monoclinic Al2 F2 K2 O3 (C2/m, monoclinic)
functional: HSE06
theoretical energy gap: 5.83 eV

tetragonal Co1 Ir3 Rh12 (P4/mmm, tetragonal)
functional: HSE06
theoretical energy gap: 0.00 eV

orthorhombic H2 I1 Li1 (Pmmn, orthorhombic)
functional: PBEsol+D3(BJ)
theoretical energy gap: 4.27 eV

rhombohedral K12 O7 Pa1 (R-3, rhombohedral)
functional: HSE06
theoretical energy gap: 0.00 eV

monoclinic S1 Se1 Te2 Zn4 (Cm, monoclinic)
functional: HSE06
theoretical energy gap: 1.96 eV

m-LiMnO2
functional: r²SCAN
remark: not the ground state
theoretical energy gap: 1.23 eV

rhombohedral Ca1 Sb2 Sn2 (R-3m, rhombohedral)
functional: HSE06
theoretical energy gap: 0.00 eV

CoNi2Pt4Cu (P4mm)
functional: r²SCAN
theoretical energy gap: 0.00 eV

stannite Cu2HgGeS4 (I-42m)
functional: HSE06
theoretical energy gap: 1.18 eV
experiment: Cu2HgGeS4 (high-temperature orthorhombic, Pmn21): band gap = 1.6 eV

orthorhombic Al8 As1 P7 (Fmm2, orthorhombic)
functional: evGW0@r2SCAN
theoretical energy gap: 2.38 eV

orthorhombic Cu1 Pt2 Te4 (Cmmm, orthorhombic)
functional: HSE06
theoretical energy gap: 0.00 eV

hexagonal Al2 Ta1 (P6_222, hexagonal), at 10 GPa
functional: HSE06
theoretical energy gap: 0.00 eV

rhombohedral S7 Se1 Sn3 Ti1 (R3m, rhombohedral), +2% uniaxial strain along [0001], other dimensions held
functional: GW (G0W0@HSE06)
theoretical energy gap: 1.58 eV

hexagonal Au2 Mg3 Tm1 (P-62m, hexagonal)
functional: r²SCAN
remark: 4f levels left out
theoretical energy gap: 0.00 eV

tetragonal I5 In4 Rb1 (I4/m, tetragonal), +1.5% biaxial strain in the (001) plane
functional: HSE06
theoretical energy gap: 2.50 eV

tetragonal K1 Na1 Po1 (P4/nmm, tetragonal)
functional: sX-LDA
theoretical energy gap: 1.41 eV

hexagonal diamond Si (P6_3/mmc, hexagonal)
functional: HSE06
theoretical energy gap: 0.97 eV
experiment: band gap = 1.2 eV (4-layer polytype, optical transmission)

monoclinic Al2 Au8 Pd1 (C2/m, monoclinic)
functional: HSE06
theoretical energy gap: 0.00 eV

Cr3AlN2 (P63/mmc)
functional: HSE06
theoretical energy gap: 0.00 eV

hexagonal O26 Si4 Sr3 Ta6 (P-62m, hexagonal)
functional: HSE06
theoretical energy gap: 4.70 eV

K2CdZrO4 (P2/m)
functional: HSE06
theoretical energy gap: 3.95 eV

orthorhombic Al3 F20 Li5 Mg1 Ti1 (Cmm2, orthorhombic)
functional: GW (G0W0@r2SCAN)
theoretical energy gap: 9.55 eV

Ti10SeS7 (P1), on the lattice of Pt10SeS7
functional: HSE06
theoretical energy gap: 0.00 eV

tetragonal Be1 Se4 Zn3 (I-42m, tetragonal)
functional: HSE06
theoretical energy gap: 2.93 eV